Computed values

According to r2SCAN meta-GGA, sabinaite (Na$_{4}$Zr$_{2}$TiO$_{4}$(CO$_{3}$)$_{4}$) has a 2p orbital population per O atom (occupied states) of 4.8 and a centre of gravity of the occupied O 2p states with respect to the top of the valence band of -2.65 eV.

At the PBE0 level, the gallium–titanium complex (GaHf–TiHf) in ordered Hf$_{0.5}$Zr$_{0.5}$O$_{2}$ (No. 7) (compositionally ordered alloy) (remark: some electrons of Ga_Hf–Ti_Hf(-4) may be the host's own; the host may rearrange around Ga_Hf–Ti_Hf(-4)) shows a (3-/4-) transition level above the valence band of 5.93 eV.

According to r2SCAN meta-GGA, CaZnAl (No. 44) has a small-sphere absorption in water over the 400–700 nm range of 18 μm²/μm³ and a small-sphere absorption in water over the 700–1350 nm range of 4.8 μm²/μm³.

At the r2SCAN+rVV10 level, NaPbCd$_{2}$Cl$_{8}$ (No. 10) shows an atomic volume of 25.7 Å³ per atom.

According to r2SCAN+rVV10, Cs2YbBr4 (I4/mmm) has a conduction-band density-of-states effective mass of 0.36 m_0, an electron effective density of states (Nc) at 300 K of 5.5e+18 cm⁻³, an energy of the next conduction band above the lowest one of 0.32 eV, a hole density-of-states effective mass of 36 m_0, a valence band effective density of states N$_{v}$ at 300 K of 5.4e+21 cm⁻³ and an energy offset between the first and second valence bands of 0.00 eV.

At the r2SCAN with HSE06 band edges level, nickel on the indium site (NiIn) in orthorhombic AgInS$_{2}$ (remark: further charges may be stable) shows a PL FWHM (300 K, hole capture, initial charge -1) of 0.25 eV.

According to r2SCAN meta-GGA, SrPdAuSn$_{2}$ (No. 129) has a DOS at E$_{F}$ with SOC of 0.45 per eV per atom.

At the r2SCAN+rVV10 with HSE06 band edges level, a sulfur-on-arsenic antisite (SAs) in As$_{2}$SeS$_{2}$ (No. 14) (Wyckoff position 4e at (0.05, 0.13, 0.28)) (remark: further charges may be stable) shows a zero-phonon line for hole capture in charge state -1 of 0.94 eV, a structural relaxation energy after a defect of charge -1 captures a hole of 0.37 eV, a mean phonon energy E$_{ph}$ for capture of a hole by the -1 charge state of 15 meV, a HR factor S, lower limit (h⁺ capture, charge state -1) of 24.7, a classical activation energy for non-radiative capture of a hole by the defect with charge -1 of 0.21 eV and an emission peak energy for radiative hole capture in charge state -1 of 0.56 eV.

According to r2SCAN meta-GGA, Pd5AuP2 (Immm) has a shortest Pd–P distance of 2.31 angstrom and a shortest Pd–Au distance of 2.89 angstrom.

According to r2SCAN with spin–orbit coupling, Zr$_{2}$Mn$_{2}$C$_{3}$ (No. 12) has a magnetic anisotropy energy density of 0.40 MJ/m³ and a magnetic anisotropy energy (MAE) of 0.11 meV per magnetic atom.

At the r2SCAN meta-GGA level, NiGa$_{2}$ZrN$_{4}$ (No. 8) shows a calculated density of 6.17 g cm⁻³, a formation energy with respect to competing phases of 111 meV/atom, an energy of cohesion of 5.14 eV per atom and a density of states at the Fermi level of 0.05 per eV per atom.

According to DFT (PBEsol), Zr$_{4}$MoAl$_{3}$ (No. 139) (remark: doubtful: it relaxed to a cell whose proportions differ from the given one's by over 8%) has an electron-phonon resistivity at 300 K of 49.4 uOhm cm.

According to r2SCAN meta-GGA, Ti$_{2}$CrPtN (No. 123) has an ε′(633 nm) of 6.9 and an ε$_{2}$ at 633 nm of 20.

At the r2SCAN meta-GGA level, Ba$_{11}$(CN$_{2}$)$_{2}$N$_{6}$ (No. 136) shows a ΔE$_{f}$ of -0.71 eV per atom.

According to HSE06 hybrid DFT, Ba$_{4}$P$_{2}$O (No. 64) has a high-frequency dielectric constant of 6.70, a refractive index n of 2.59, an optical anisotropy Δn of 0.161, a reflectance in the transparent region below the gap of 0.196 and an electronic polarizability α$_{e}$ of 34.4 Å³ per formula unit.

At the r2SCAN+rVV10 level, zinc zirconium oxide glass (Zn$_{0.7}$Zr$_{0.3}$O$_{1.3}$) (remark: a learned potential made the glass; this method failed its lab check; its conductivities tend to be low) shows a κ$_{AF}$ at 100 K of 0.497 W m⁻¹ K⁻¹, a κ$_{AF}$ at 150 K of 0.661 W m⁻¹ K⁻¹, a κ$_{AF}$ at 200 K of 0.771 W m⁻¹ K⁻¹, a κ$_{AF}$ at 250 K of 0.845 W m⁻¹ K⁻¹, a κ$_{AF}$ at 400 K of 0.956 W m⁻¹ K⁻¹ and a κ$_{AF}$ at 500 K of 0.989 W m⁻¹ K⁻¹.

At the r2SCAN+U level, Mo2O2(PO4)(P2O7) (P-1) shows a stiffness coefficient c$_{11}$ of 199 GPa, a stiffness coefficient c$_{12}$ of 17.4 GPa, a stiffness coefficient c$_{13}$ of 28.3 GPa, a stiffness coefficient c$_{22}$ of 28.9 GPa, a stiffness coefficient c$_{23}$ of 40.8 GPa and a stiffness coefficient c$_{33}$ of 160 GPa.

According to r2SCAN+rVV10, a face-centered cubic Ag(110)/orthorhombic inverse perovskite Sr$_{3}$SiO(100) junction has a shortest distance across the interface of 2.48 angstrom and an interface dipole potential of 2.12 eV.

At the GW (G₀W₀@r2SCAN) level, Zn$_{2}$Ti$_{3}$O$_{8}$ (No. 212) shows a calculated direct gap E$_{g}$^dir of 4.75 eV, a quasiparticle renormalization factor Z at the VBM of 0.75, a Z(CBM) of 0.76, a calculated band gap including spin-orbit coupling of 4.71 eV and a calculated smallest direct gap including spin–orbit coupling (SOC) of 4.75 eV.

According to HSE06 hybrid DFT, ZrTiZn4 (F-43m) (+2.25% biaxial strain in the (001) plane) has a calculated electronic band gap of 0.00 eV.

At the DFT (PBEsol) level, KInC$_{2}$O$_{6}$ (No. 148) (+1.6% (0001) biaxial strain) shows a minimum optical phonon frequency ω$_{min}$ at the Γ point (imaginary modes negative) of 108.1 cm-1, a mean electronic dielectric constant ε$_{∞}$ of 2.807, a long-wavelength index of refraction (isotropic average) of 1.675 and a birefringence (n$_{e}$ − n$_{o}$) of -0.269.

At the r2SCAN+rVV10 level, La$_{6}$RuIr$_{2}$Br$_{3}$ (No. 12) shows an atomic volume of 29.2 Å³ per atom.

At the r2SCAN meta-GGA level, Na3In3RuO8 (R-3m) shows a 5s orbital population per In atom (occupied states) of 0.6, a centre of gravity of the occupied In 5s states with respect to the top of the valence band of -6.20 eV, a 5p orbital population per In atom (occupied states) of 0.7, a centre of gravity of the occupied In 5p states with respect to the top of the valence band of -4.73 eV, a 4d orbital population per Ru atom (occupied states) of 5.9 and a centre of gravity of the occupied Ru 4d states with respect to the top of the valence band of -3.66 eV.

According to r2SCAN meta-GGA, Y$_{3}$PtN (No. 63) has a shear modulus G of 32.5 GPa, a Young's modulus of 88.3 GPa, a negative ratio of transverse to axial strain of 0.36, a calculated density of 7.61 g cm⁻³, a bulk modulus −V(∂P/∂V) of 104 GPa and an A^U of 4.0.

According to HSE06 hybrid DFT, ordered Pt$_{3}$Si$_{0.5}$Ge$_{1.5}$ (No. 12) has a calculated electronic band gap of 0.00 eV.

According to r2SCAN meta-GGA, Sc$_{5}$Pd$_{4}$Zn (No. 123) (remark: metallic, and in good metals electrons carry most of the heat) has a B/G of 3.13, a longitudinal sound velocity of 4.89 km s⁻¹, a transverse speed of sound of 2.31 km s⁻¹, a Debye velocity of 2.60 km s⁻¹, a Debye characteristic temperature of 296 K and a minimum lattice thermal conductivity κ$_{min}$ of 0.77 W m⁻¹ K⁻¹.

According to r2SCAN, harmonic, Dy2O3 (P-3m1) has a lowest zone-center optical phonon frequency from r2SCAN (imaginary modes shown as negative) of 107 cm-1, a frequency of the top phonon branch at Γ at the r2SCAN level, ignoring LO-TO splitting of 515 cm-1, a softest cell-doubling zone-boundary phonon in r2SCAN (imaginary frequencies given as negative) of 63 cm-1, a largest imaginary phonon frequency (r2SCAN, given as negative, 0 if none) of 0 cm-1, a highest frequency in the r²SCAN phonon dispersion of 631 cm-1 and an average phonon frequency (r2SCAN) of 302 cm-1. Experiment gives Dy2O3 (Ia-3) a highest zone-centre phonon of 589 cm⁻¹ (powder, Raman).

At the DFT (PBEsol) level, Ag$_{2}$FeInO$_{4}$ (No. 12) shows a magnetic moment of 0.00 μ_B/atom.

At the r2SCAN+rVV10 level, K$_{6}$AlP$_{3}$ (No. 11) shows a hole mass 7° off the ab-plane normal of 1.2 m_0, a hole effective mass along the b axis of 2.9 m_0 and a hole mass 7° off the a-axis of 3.5 m_0.

According to HSE06 hybrid DFT, K$_{3}$Bi$_{3}$ZrS$_{8}$ (No. 166) has a calculated electronic band gap of 2.52 eV.

According to HISS, a neutral gallium-on-ruthenium antisite (GaRu) in Mg$_{2}$RuGa$_{3}$ (No. 166) (24-site supercell) has a density of states within about 0.4 eV of the Fermi energy of 0.234 states/eV per atom.

According to r2SCAN with spin–orbit coupling, holes in Sr$_{2}$LaNbO$_{6}$ (No. 14) (remark: The holes are so heavy that they may hop rather than move in bands, which the calculation assumes) has a peak thermoelectric power factor per relaxation time at 300 K of 14 ×10¹⁰ W/(m K² s).